Calculated properties

PBEsol+DMFT gives AlCo₂Zr (No. 225) (lattice parameters set to ZrCo₂Ga values) an electronic heat capacity coefficient γ of 21.716 mJ/(mol K²).

PBEsol+DMFT gives NbTa₅Ti₂ (No. 139) an electronic heat capacity coefficient γ of 33.104 mJ/(mol K²).

PBEsol+DMFT predicts that palladium ditelluride (PdTe2) (No. 205) (pressure: 4 GPa) has an electronic heat capacity coefficient γ of 3.036 mJ/(mol K²). Measurements on PdTe2 (P-3m1) find a Sommerfeld coefficient of 6 mJ/(mol K²) (from 0.4 to 3 K, from the normal state's heat capacity, on a single crystal).

PBEsol+DMFT gives Ni₂AuCuCo (No. 99) ((001) in-plane biaxial strain of -1.6%) an electronic heat capacity coefficient γ of 71.45 mJ/(mol K²).

PBEsol+DMFT gives Co₂ZrLaSi₂ (No. 164) an electronic heat capacity coefficient γ of 15.834 mJ/(mol K²).

PBEsol+DMFT predicts that CuNi₂Co (No. 139) has an electronic heat capacity coefficient γ of 118.64 mJ/(mol K²).

PBEsol+DMFT gives Cu₂Ni (No. 189) an electronic heat capacity coefficient γ of 5.940 mJ/(mol K²).

PBEsol+DMFT gives a (100) slab of CoLaGeN (No. 129) (slab thickness = 5.7 Å) an electronic heat capacity coefficient γ of 17.552 mJ/(mol K²).

PBEsol+DMFT predicts that Rh₃Zr₂Y₂ (No. 166) has an electronic heat capacity coefficient γ of 10.920 mJ/(mol K²).

PBEsol+DMFT gives Fe3GaSi2 (P6/mmm) an electronic heat capacity coefficient γ of 99.66 mJ/(mol K²).

PBEsol+DMFT gives V₃TaMo₂C₄ (No. 164) an electronic heat capacity coefficient γ of 14.82 mJ/(mol K²).

PBEsol+DMFT gives V₂TeSe₆ (No. 162) (lattice parameters set to Sn₂TeSe₆ values) an electronic heat capacity coefficient γ of 146.16 mJ/(mol K²).

PBEsol+DMFT gives AuVTi₂ (No. 131) an electronic heat capacity coefficient γ of 11.576 mJ/(mol K²).

PBEsol+DMFT gives Sn₂PdNi₂ (No. 156) an electronic heat capacity coefficient γ of 6.270 mJ/(mol K²).

PBEsol+DMFT gives Ni₂Pd₃Mg (No. 164) an electronic heat capacity coefficient γ of 88.20 mJ/(mol K²).

PBEsol+DMFT gives VPtAl (P63/mmc) an electronic heat capacity coefficient γ of 26.202 mJ/(mol K²).

PBEsol+DMFT gives MoTa₅CN₅ (No. 156) an electronic heat capacity coefficient γ of 6.06 mJ/(mol K²).

PBEsol+DMFT predicts that MoVS₂Se₂ (No. 187) has an electronic heat capacity coefficient γ of 14.478 mJ/(mol K²).

PBEsol+DMFT gives Ni₃MnS₄ (No. 215) ((110) in-plane biaxial strain of -2.25%) an electronic heat capacity coefficient γ of 10.536 mJ/(mol K²).

PBEsol+DMFT predicts that SrNiCuSi (R3m) has an electronic heat capacity coefficient γ of 4.884 mJ/(mol K²).

PBEsol+DMFT predicts that In₂Ni (No. 225) (lattice parameters set to PdIn₂ values) has an electronic heat capacity coefficient γ of 4.227 mJ/(mol K²).

PBEsol+DMFT predicts that CuCo (No. 164) (pressure: 10 GPa) has an electronic heat capacity coefficient γ of 14.396 mJ/(mol K²).

PBEsol+DMFT gives a (100) slab of Rh₄Ir₅ (No. 139) (slab thickness = 4.0 Å) an electronic heat capacity coefficient γ of 44.091 mJ/(mol K²).

PBEsol+DMFT gives NbZrCN (No. 51) ((001) in-plane biaxial strain of -0.5%) an electronic heat capacity coefficient γ of 1.864 mJ/(mol K²).

PBEsol+DMFT gives a (0001) slab of Fe₆MgGe₄ (No. 166) (slab thickness = 6.5 Å) an electronic heat capacity coefficient γ of 306.6 mJ/(mol K²).

PBEsol+DMFT predicts that MnP-type ruthenium monophosphide (RuP) has an electronic heat capacity coefficient γ of 4.328 mJ/(mol K²).

PBEsol+DMFT predicts that W3Rh (Immm) has an electronic heat capacity coefficient γ of 9.168 mJ/(mol K²).

PBEsol+DMFT predicts that CoYSm (No. 71) has an electronic heat capacity coefficient γ of 10.047 mJ/(mol K²).

PBEsol+DMFT gives Ag₂IrTi (No. 123) an electronic heat capacity coefficient γ of 17.824 mJ/(mol K²).

PBEsol+DMFT predicts that AlAuNb (No. 107) has an electronic heat capacity coefficient γ of 5.382 mJ/(mol K²).

PBEsol+DMFT predicts that MoTa₂ZrB₄ (No. 25) has an electronic heat capacity coefficient γ of 4.024 mJ/(mol K²).

PBEsol+DMFT gives Ga₄Mn (No. 229) an electronic heat capacity coefficient γ of 18.305 mJ/(mol K²). When it is measured, the Sommerfeld coefficient is 9.15 mJ/(mol K²) (at low temperatures, by relaxation calorimetry, on several crystals glued together).